First-principles data

* orthorhombic Sr2Ta2O7 (strontium pyrotantalate) in Cmc2_1: DD-r2SCANH with spin-orbit coupling calculated E_gap 5.45 eV; vs experimental value: Sr2Ta2O7 (Cmcm): band gap = 4.5 eV
* NaAlSn2F8 in P-1: hybrid DFT (HSE06) calculated E_gap 5.36 eV
* α-zinc sulfate: hybrid DFT (HSE06) calculated E_gap 6.24 eV
* orthorhombic Sn1 Te4 U1 in Cmc2_1: hybrid DFT (HSE06) calculated E_gap 0.91 eV
* CuGaO2 in Pna21, -2.4% uniaxial strain along [001], other dimensions held: CAM-B3LYP calculated E_gap 4.46 eV; vs experimental value: unstrained CuGaO2 (Pna21): band gap = 1.47 eV (powder, diffuse reflectance absorption edge)
* tetragonal Cd2 Mg1 S3 in I-4m2: vdW-DF-C09 calculated E_gap 1.81 eV
* tetragonal Co3 Ta1 Ti4 in P4/mmm, +1.6% uniaxial strain parallel to [110]: rMS-RPBEl calculated E_gap 0.00 eV
* monoclinic Ba2 Mg2 P3 in C2/m: hybrid DFT (HSE06) calculated E_gap 0.93 eV
* tetragonal Ag1 Cd1 Cu1 S4 Sn1 in I-4: hybrid DFT (HSE06) calculated E_gap 1.19 eV
* monoclinic O5 Tm2 Zr1 in C2/m: r2SCAN0 (remark: 4f levels left out) calculated E_gap 6.88 eV
* CsCl-type PdIn, ε_biax = +3.6% in the (110) plane, all other strains zero: DFT (r2SCAN) calculated E_gap 0.00 eV; vs experimental value: unstrained PdIn (B2, Pm-3m): band gap = 0 eV (a metal, no gap)
* trigonal Zr6In4C3H2 in P-3m1: DFT (r2SCAN) calculated E_gap 0.00 eV
* rhombohedral B2 O6 Pt1 Sr1 in R-3: hybrid DFT (HSE06) calculated E_gap 4.05 eV
* Cu2Hf2O5 in P1: DFT (r2SCAN) calculated E_gap 0.75 eV
* trigonal C1 In2 O1 V4 in P-3m1: PBEsol+DMFT calculated E_gap 0.00 eV
* tetragonal Cu1 Ti4 Zr1 in P4/mmm: DFT (r2SCAN) calculated E_gap 0.00 eV